1. Ba3 Cl2 O5 Y2 (I4/mmm, tetragonal): r2SCAN shifted to the HSE06 gap onset of direct absorption at 1 per μm 5.97 eV, theoretical onset above band gap 0.79 eV, onset of direct absorption at 10 per μm 6.39 eV, direct absorption at 589 nm 0.00 per μm, efficiency of an ideal solar cell 0.5 μm thick by direct absorption 0.0 %
2. SrPd5Sb3 (Cmcm): r2SCAN unscreened plasma energy of free electrons 3.00 eV, least unscreened plasma energy over polarisations 2.58 eV, lowest plasmon 13.67 eV, plasmonic quality −ε1/ε2 at 633 nm 0.43, sunlight absorbed by an opaque piece 41 %, daylight through a 10 nm film 35 %
3. amorphous HfO2, Pt_i, mean over sites: HSE06 (remark: this method failed its lab check; a learned potential made the glass) effective correlation energy U (charge +3) -0.07 eV, effective correlation energy U (charge +2) 1.75 eV, effective correlation energy U (charge +1) -0.63 eV, effective correlation energy U (charge 0) 2.35 eV
4. Ta-Zr compound Ta5Zr (P2/m, monoclinic): PBEsol theoretical band gap 0.00 eV
5. vanadium aluminum carbide (V5AlC2) (Immm, orthorhombic): r2SCAN colour CIELAB (L*) 79, colour CIELAB (a*) 0.00, colour CIELAB (b*) 2, colour CIELAB (C*) 2
6. SrAg2Se2 (I4/mmm): r2SCAN electron density of states mass 0.15 m_e, effective density of conduction states at 300 K 1.4e+18 per cm³, distance to the next conduction band 1.23 eV, hole mass 1.0 m_e, hole density of states mass 3.3 m_e, effective density of valence states at 300 K 1.5e+20 per cm³
7. B3 ZnO, +1.5% uniaxial strain along [001]: PBEsol lowest optical phonon at the zone centre (negative if imaginary) 380.9 cm⁻¹, mean lattice thermal conductivity at 300 K 50.98 W/(m K), lattice thermal conductivity across the c axis at 300 K 50.23 W/(m K), lattice thermal conductivity along the c axis at 300 K 52.46 W/(m K), mean lattice thermal conductivity at 300 K with a single isotope of each element 57.06 W/(m K) [experimental value: unstrained ZnO (P63mc): thermal conductivity 54 W/(m K) (300 K, handbook value), thermal conductivity 54 W/(m K) (single crystal, along c, 300 K); unstrained ZnO (wurtzite, P63mc): thermal conductivity 60 W/(m K) (in the basal plane)]
8. barium zinc germanide (BaZn2Ge2) (Fmmm, orthorhombic): PBEsol (remark: doubtful: it relaxed to a cell whose proportions differ from the given one's by over 8%) resistivity from phonons at 300 K (in the basal plane) 34.45 μΩ cm, resistivity from phonons at 300 K (along c) 53.35 μΩ cm, electron-phonon coupling constant λ 0.392, electrons' mean free path at 300 K 8.543 nm
9. Li-Nb-Fe-Ga compound LiNbFeGa (F-43m, cubic), double counting: fixed, bands: r2scan, kelvin: 600: r2SCAN+DMFT at 600 K with a fixed double counting magnetic ions' share of the states at the poorer edge of the gap by DMFT, taken as 0 if there is no gap or a wide band sets it 0.00 %
10. Cd3 Mg4 Mn1 S4 Te4 (Cm, monoclinic), +3% uniaxial strain along [010]: HSE06 net magnetic moment 0.31 μB per atom
11. cesium plutonium chloride (CsPuCl5) (C2/c, monoclinic): r2SCAN+rVV10 electron density of states mass 15 m_e, effective density of conduction states at 300 K 1.4e+21 per cm³, distance to the next conduction band of its spin 0.00 eV, distance to the conduction bottom of the other spin 1.00 eV, hole mass 3.6 m_e, hole density of states mass 2.7 m_e
12. B1 Ca1 N1 Rh1(101) surface (P4/nmm, tetragonal), Ca-terminated, with Rh beneath: r2SCAN tensile surface stress averaged over directions 1.9 N/m
13. Eu-Pd-In compound EuPdIn (P-62m, hexagonal): r2SCAN log moment slope with log volume 0.04, hydrostatic bulk modulus 67.7 GPa
14. lanthanum lutetium silver sulfide (LaLu4AgS8) (R3m, rhombohedral): HSE06 theoretical band gap 2.99 eV
15. Na3BiO3 (I-43m): r2SCAN (remark: signs depend on the cell's orientation) Pockels coefficient (r41) 0.17 pm/V
16. Sr-Ca-La-Cu compound SrCa2LaCu (P4/mmm, tetragonal): r2SCAN formation energy 0.02 eV per atom
17. CuAlSnS4 (Imma): r2SCAN electron density of states mass 1.1 m_e, effective density of conduction states at 300 K 2.7e+19 per cm³, distance to the next conduction band 0.00 eV, hole mass 0.97 m_e, hole density of states mass 6.0 m_e, effective density of valence states at 300 K 3.7e+20 per cm³
18. zircon-type ErPO4: r2SCAN (remark: 4f levels left out) energy above hull 0.0 meV/atom, density 6.24 g/cm³
19. Ca3Ta2O8 (I41/a), interstitial C: the study of a defect in DD-RSH-CAM (with r2SCAN's lattice and size correction) defect's donor level by DD-RSH-CAM, below the conduction-band bottom 2.64 eV, defect's deepest level by DD-RSH-CAM, from the nearer band edge 3.61 eV
20. Mg-Ir-In compound MgIrIn4 (I4/mcm, tetragonal): r2SCAN states at the Fermi level per eV per atom of its element (Ir 5d) 0.39, states at the Fermi level per eV per atom of its element (In 5s) 0.096, states at the Fermi level per eV per atom of its element (In 5p) 0.36
21. Hf-Re-Mn compound Hf2ReMn3 (R-3m, rhombohedral): optPBE-vdW net magnetic moment 0.51 μB per atom
22. potassium gold antimonide (K3Au3Sb2) (R-3m, rhombohedral), V_Au, in the growth that favours it most: r2SCAN+rVV10 with HSE06 band edges formation energy with Fermi level at valence band top (charge +3) 0.95 eV, formation energy with Fermi level at valence band top (charge +2) 0.55 eV, formation energy with Fermi level at valence band top (charge +1) 0.30 eV, formation energy with Fermi level at valence band top (charge 0) 0.90 eV, formation energy with Fermi level at valence band top (charge -1) 1.62 eV
23. P63/mcm Sc5Si3(10-10) on P-4m2 AlInP2(100) [zincblende (110)]: r2SCAN+rVV10 shortest distance across 2.65 Å, interface dipole -1.20 eV
24. Pu2 Rb1 S8 Sb1 (Cm, monoclinic): r2SCAN+rVV10 shifted to the HSE06 gap theoretical onset above band gap 0.19 eV, onset of direct absorption at 10 per μm 1.88 eV, direct absorption at 589 nm 18 per μm, efficiency of an ideal solar cell 0.5 μm thick by direct absorption 27.1 %